| compound | symmetry | case | lab value | method | remark | result |
|---|---|---|---|---|---|---|
| CrF6Na | Pnma | - | - | r²SCAN+U | - | volume per atom 13 Å^3/atom |
| palladium diselenide | C2/c | Pd 3d, reference: palladium, in space group 225 | - | r2SCAN meta-GGA | - | EB measured from E_VBM 336.36 eV; core-electron binding energy shift (ΔCEBE) 1.28 eV; initial-state CLS 0.48 eV; screening contribution to the core-level shift 0.80 eV |
| Tl3AgNp2S6 | C2/m | - | - | r²SCAN+rVV10 | - | DOS effective mass md* of the conduction band 12 m_0; Nc at room temperature 1e+21 cm⁻³; spacing of the two lowest conduction bands in the spin channel of the CBM 0.01 eV; effective hole mass 0.96 m_0; effective hole mass for density of states calculations 1.5 m_0; effective density of states in the valence band at room temperature 4.8e+19 cm⁻³ |
| BMn6Si2 | P-62m | NSP calculation | - | r2SCAN meta-GGA | - | ΔHf 0.1 eV per atom |
| Li2Mg3Si2 | R3m | - | - | Boltzmann equation in r²SCAN | - | wave-like tunneling fraction of the lattice thermal conductivity at room temperature calculated with r2SCAN 13.06 %; max-to-min anisotropy ratio of the phonon thermal conductivity at room temperature from r²SCAN BTE calculations 1.09; r2SCAN BTE phonon thermal conductivity κph in the direction of poorest heat conduction at room temperature 3.26 W/m-K; mean phonon Γ/ω (r2SCAN, 300 K) 3.1 %; mean κ_lat at room temperature obtained by solving the phonon Boltzmann equation with r2SCAN force constants 3.36 W/m-K |
| Li2Se | Fdd2 | - | Li2Se (Fm-3m): volume 18.05 Å³/atom (diffraction) | r2SCAN meta-GGA | - | volume per atom 18 Å^3/atom |
| Sb2SnY6 | P-62m | - | - | r²SCAN+rVV10 | - | absolute value of the spin moment μS at the Y site (SOC included) 0.30 μ_B; net spin moment μS from a spin-orbit calculation 4.01 μB per formula unit |
| La3O6Sc | R-3 | electrons as charge carriers | - | r²SCAN with spin–orbit coupling | - | Seebeck coefficient at 900 K and a carrier concentration of 1e+18 cm⁻³ -764 μV K⁻¹; Seebeck coefficient at 900 K and a carrier concentration of 1e+19 cm⁻³ -566 μV K⁻¹; Seebeck coefficient at 900 K and a carrier concentration of 1e+20 cm⁻³ -371 μV K⁻¹; Seebeck coefficient at 900 K and a carrier concentration of 1e+21 cm⁻³ -195 μV K⁻¹ |
| BrHg4 | C2/m | - | - | r²SCAN+rVV10 | - | partial DOS of Hg 5d states at EF per eV and Hg atom 0.011; partial DOS of Br 4p states at EF per eV and Br atom 0.10 |
| LaNb6Sn5 | R-3m | - | - | r2SCAN meta-GGA | - | average interband ε₂ between 800 and 2500 nm 38 |
| non-crystalline Si-La-B-O (cation ratio Si:La:B = 50:40:10) | - | - | - | r²SCAN+rVV10 | a learned potential made the glass | harmonic lattice specific heat CV at 100 K 0.206 J/(g K); harmonic lattice specific heat CV at 150 K 0.296 J/(g K); harmonic lattice specific heat CV at 200 K 0.366 J/(g K); harmonic lattice specific heat CV at 250 K 0.423 J/(g K); harmonic lattice specific heat CV at room temperature 0.468 J/(g K); harmonic lattice specific heat CV at 400 K 0.534 J/(g K) |
| CuRh2Si | Fm-3m | - | - | r2SCAN meta-GGA | metallic, and in good metals electrons carry most of the heat | Wiedemann–Franz electronic thermal conductivity at room temperature 130 W/m-K; K/G 2.84; compressional wave velocity 6.06 km/s; transverse sound velocity 2.96 km/s; average sound velocity 3.33 km/s; Debye temperature θD 428 K; minimum lattice thermal conductivity κ_min 1.2 W/m-K |
| Ba2PdTe | R-3m | - | - | r²SCAN+rVV10 | - | effective mass of electrons 0.28 m_0 |
| LaP2Rh2 | P4/nmm | - | - | r2SCAN meta-GGA | - | bare intraband plasma frequency ħω_p 3.25 eV; minimum Drude plasma frequency over polarization directions 2.11 eV; quasi-static Q_LSPR (−ε1/ε2) at 633 nm 0.01; percentage of solar radiation absorbed by an opaque slab 49 %; luminous transmittance of a 10 nm thick film 34 %; average interband ε₂ between 800 and 2500 nm 27 |
| andradite (Ca3Fe2O12Si3) | - | - | - | r²SCAN+U shifted to the HSE06 gap | - | absorption threshold for vertical transitions at α = 10 μm⁻¹ 4.44 eV; direct-transition absorption coefficient α(589 nm) 0.00 per μm; ideal PCE at 0.5 μm absorber thickness (direct transitions only) 0.0 % |
| LiZnTi4O8 | F-43m | (110) surface | - | r2SCAN meta-GGA | - | work function Φ 3.6 eV |